Computed values

Q: What does r²SCAN give for tetragonal Y₅Zn₂Te in I4/mcm?
A: The DOS at EF is 0.64 per eV per atom.

Task: estimate the r2SCAN+rVV10 result for amorphous Ge43Si21S36 (remark: a learned potential made the glass; this method failed its lab check; its conductivities tend to be low).
Answer: Allen–Feldman κ at 600 K 0.288 W/(m·K)

Q: What does r²SCAN give for tetragonal BaMg₂PtSi in I4mm?
A: The spectral width of the indefinite-permittivity range is 0.00 eV and the ⟨ε2^inter⟩ (800–2500 nm) is 17.

Task: estimate the r2SCAN with HSE06 band edges result for La_Ba in cubic Ba₂TiSnO₆ in Fm3̄m (remark: further charges may be stable).
Answer: full width at half maximum of the emission band at 300 K for hole capture at charge 0 0.63 eV

Q: What does r2SCAN+rVV10 give for rhombohedral NiTe in R3̄m?
A: The average volume per atom is 21.0 Å³ per atom.
Measurements on NiTe (P63/mmc) find a volume of 18.45 Å³/atom (diffraction).

Task: estimate the r²SCAN result for orthorhombic ordered Be₂Zr₀.₅Ti₀.₅ in Immm (-1% biaxial strain in the (001) plane).
Answer: length of lattice vector a 3.687 Å, cell length b 6.072 Å, lattice parameter c 6.599 Å, ρ_calc 3.937 g/cm3, mean nearest-neighbour distance 2.307 Å and min. Ti–1NN distance 2.541 Å

Q: What does r2SCAN+rVV10 shifted to the HSE06 gap give for monoclinic NaGaCl₃ in P2₁/c?
A: The photon energy at which the direct absorption coefficient reaches 1 μm⁻¹ is 5.25 eV, the calculated absorption threshold measured from the band-gap energy is 0.00 eV, the photon energy at which the direct absorption coefficient reaches 10 μm⁻¹ is 5.31 eV, the direct absorption coefficient at 589 nm is 0.00 per μm and the maximum theoretical PV efficiency for a 0.5-micrometer-thick absorber (direct absorption only) is 0.0 %.

Q: What does r2SCAN+rVV10 give for amorphous BNH (atomic ratio B:N:H = 46:46:8, 2.975 g/cc) (remark: a learned potential made the glass; the glass is under strong stress; this method failed its lab check; its conductivities tend to be low)?
A: The Allen–Feldman κ at 100 K is 0.476 W/(m·K), the Allen–Feldman κ at 150 K is 0.894 W/(m·K), the Allen–Feldman κ at 200 K is 1.32 W/(m·K), the Allen–Feldman κ at 250 K is 1.71 W/(m·K), the Allen–Feldman κ at 400 K is 2.56 W/(m·K) and the Allen–Feldman κ at 500 K is 2.90 W/(m·K).

Q: What does r2SCAN+rVV10 give for BaSrZnS3 in Pnma?
A: The average volume per atom is 24.8 Å³ per atom.

Q: What does r²SCAN give for monoclinic Ca₂Rh₂Si in C2/c?
A: The elastic modulus c46 is 4.5 GPa.

Q: What does r²SCAN give for monoclinic Ba₂NiAs₂ in C2/m?
A: The total magnetic moment per atom is 0.00 μ_B/atom.

Task: estimate the r²SCAN result for orthorhombic VAlB₄ in Immm.
Answer: B0 220 GPa

Q: What does phonons at Γ and the response to a field (r2SCAN) give for defect chalcopyrite ZnIn₂Se₄?
A: The static dielectric constant εs (AMSET input) is 10.1 and the effective POP energy is 25 meV.

Q: What does r²SCAN give for orthorhombic Y₃AuC in Pnma?
A: The N(EF) with SOC is 0.78 per eV per atom.

Q: What does r2SCAN+SOC give for cubic Au₃NbTe₄ in P4̄3m (remark: The undoped crystal's own electrons and holes change the coefficient by 10 μV/K or more up to 10¹⁸ per cm³ at 900 K, and the second set's often at heavier doping and lower temperature too. Those values hang on the gap, and on giving electrons and holes the same relaxation time. r2SCAN usually makes a gap too narrow. HSE06 gives these bands a gap of 1.46 eV)?
A: The 600 K thermoelectric power (TEP) without doping is 582 uV/K and the 900 K thermoelectric power (TEP) without doping is 425 uV/K.

Task: estimate the SCAN result for hexagonal SrNiCuSi in P6̄m2.
Answer: calculated electronic band gap 0.00 eV

Task: estimate the r²SCAN result for triclinic CuAuF₄ in P1̄.
Answer: highest spin moment in any atom-centred sphere 0.70 μB and total energy of the lowest non-AM ordering minus that of the lowest AM ordering -35 meV per magnetic atom

Task: estimate the r²SCAN result for monoclinic Ca₃Ga₂Sn₄ in C2/m.
Answer: average Bader volume per Ca atom 15.3 Å3, average Bader volume per Ga atom 23.6 Å3 and average Bader volume per Sn atom 38.5 Å3

Q: What does r²SCAN give for cubic PrPdBi in F4̄3m (remark: 4f moments left out)?
A: The total magnetic moment per atom is 0.00 μ_B/atom.

Q: What does r²SCAN give for orthorhombic MgTa₂O₆ in Pbcn?
A: The B0 is 156 GPa.
As measured, MgTa2O6 (P42/mnm) has a bulk modulus of 205.8 GPa (powder, high-pressure synchrotron X-ray diffraction).

Task: estimate the HSE result for the (001) surface of Ba2YMoO6 in P-1 (ending in YMoO4 over O, from the bulk band edges).
Answer: CBM depth below vacuum 2.88 eV

Q: What does r²SCAN give for LaMg3Ir2 in C2/m?
A: The modulus of rigidity (G) is 27.4 GPa, the modulus of elasticity is 73.6 GPa, the Poisson ratio is 0.34, the ρ_calc is 7.95 g/cm3, the bulk modulus −V(∂P/∂V) is 76.4 GPa and the elastic anisotropy (universal index) is 0.73.

Q: What does r2SCAN+rVV10 give for monoclinic Ca₂PbSnCl₈ in P2/m?
A: The effective hole mass 11° away from the [101] direction is 0.80 mₑ, the effective hole mass 13° away from the [101̄] direction is 3.4 mₑ and the hole eff. mass (b direction) is 13 mₑ.

Q: What does r2SCAN+rVV10 give for Cs3Am2Cl8 in P-1?
A: The average volume per atom is 35.0 Å³ per atom.

Task: estimate the r²SCAN result for Tb6Er2YSc3 in C2/m.
Answer: minimum terbium–scandium bond distance d_min 3.41 Å, nearest-neighbour Er–Er distance 3.51 Å and minimum erbium–yttrium bond distance d_min 3.51 Å

Task: estimate the HSE result for the O 1s core level of BaSi2O5 in Pnma.
Answer: binding energy with respect to the top of the valence band 527.67 eV

Q: What does GGA-PBEsol give for the (211) facet of tetragonal Ca₂NiRh₅B₂ in P4/mbm?
A: The surface energy per unit area is 1.71 J m⁻².

Q: What does r2SCAN+SOC give for orthorhombic Y₄BSe₂S in Cmmm?
A: The formation energy from the elements is -1.74 eV per atom.

Q: What does r2SCAN+rVV10 give for Al₂O₃ (100) [C2/m] with a PaAs₂ (001) [P4/nmm] overlayer (remark: this method failed a lab check: work of separation)?
A: The separation work is 0.37 J m⁻².

Q: What does r2SCAN with HSE06 band edges give for Sb_Ge in tetragonal AgGaGeS₄ in I4̄ (in the growth that favours it most)?
A: The defect formation energy at mid-gap is 1.13 eV.

Task: estimate the band alignment in G0W0 (on r2SCAN's bands) result for the (101̄4) facet of rhombohedral ordered Ba₀.₅Sr₀.₅O in R3̄m.
Answer: surface ionisation potential of the most stable crystal face from one-shot GW 4.85 eV and surface G0W0 electron affinity 0.25 eV

Task: estimate the r²SCAN result for monoclinic Y₂PtZn in P2₁/m.
Answer: calculated band gap including spin-orbit coupling 0.00 eV